Computed values

r2SCAN+U+rVV10 predicts that RbMoBr3Cl3 (space group Cm) has a mean Bader charge (Rb) of 0.88 e, a mean Bader charge (Mo) of 2.00 e, a mean Bader charge (Br) of -0.43 e and a mean Bader charge (Cl) of -0.52 e.
MACE-MPA-0 (machine-learned potential) gives LaIr3Cu2 (space group P6/mmm) a lowest optical phonon at the zone centre (negative if imaginary) of 54.30 cm⁻¹.
r2SCAN+rVV10 gives orthorhombic AlTaO<sub>4</sub>(010) with a hexagonal C(0001) overlayer (remark: this method failed a lab check: work of separation) a work of separation of 0.396 J/m².
optB88-vdW predicts that the (101) facet of tetragonal Hf<sub>3</sub>Ge<sub>2</sub> (space group P4/mbm, #127) (thickness t = 8.1 Å) has a density of states within about 0.2 eV of the Fermi level of 0.773 states/eV per atom.
HSE06 predicts that rhombohedral HfZn<sub>3</sub>Ga<sub>3</sub> (space group R-3m, #166) (biaxial ε<sub>∥</sub> = -0.5%, (0001) plane) has a volume of 18 Å³ per atom.
r²SCAN predicts that tetragonal lithium thiophosphate (space group I-42m, #121) (in the Li<sub>3</sub>PSe<sub>4</sub> lattice) has a lowest optical phonon at the zone centre (negative if imaginary) of 98.30 cm⁻¹, a mean electronic relative permittivity of 3.584, a long-wavelength refractive index (mean over directions) of 1.893 and a birefringence (extraordinary less ordinary index) of 0.031.
r2SCAN + spin-orbit coupling gives electron transport in hexagonal BaZnSi (space group P6<sub>3</sub>/mmc, #194) (remark: The undoped crystal's own electrons and holes change the coefficient by 10 μV/K or more up to 10²¹ per cm³ at 300 K, up to 10²¹ at 600 K and up to 10²¹ at 900 K, and the second set's often at heavier doping and lower temperature too. Those values, of which some even have their sign reversed, hang on the overlap, and on giving electrons and holes the same relaxation time. r2SCAN can close a real gap. HSE06 gives these bands no gap) a highest power factor over relaxation time (600 K) of 0.50 ×10¹⁰ W/(m K² s) and a highest power factor over relaxation time (900 K) of 0.90 ×10¹⁰ W/(m K² s).
r2SCAN+rVV10 gives monoclinic CsCuHfTe<sub>3</sub> (space group P2<sub>1</sub>/m, #11) a band centre from the valence band top (filled shells, Te 5s) of -11.52 eV, an electrons per atom (filled shells, Te 5p) of 4.7 and a band centre from the valence band top (filled shells, Te 5p) of -3.00 eV.
r²SCAN gives Ba2MgAu4Ga3 (space group P-4m2) a density of 9.23 g/cm³.
MS0 gives trigonal Sc<sub>3</sub>PdGa<sub>5</sub> (space group P31m, #157) a density of states within about 0.4 eV of the Fermi level of 0.268 states/eV per atom.
Measurements on KO2Cl (Cmcm) find a volume of 18.07 Å³/atom (293 K, diffraction). MACE-MPA-0 (machine-learned potential) gives monoclinic KO<sub>2</sub>Cl (space group C2/c, #15) a volume of 21 Å³ per atom.
r²SCAN predicts that orthorhombic Ca<sub>3</sub>NiZn<sub>2</sub> (space group Pnma, #62) has a mean Bader basin volume (Ca) of 16.9 Å³, a mean Bader basin volume (Ni) of 26.3 Å³ and a mean Bader basin volume (Zn) of 36.7 Å³.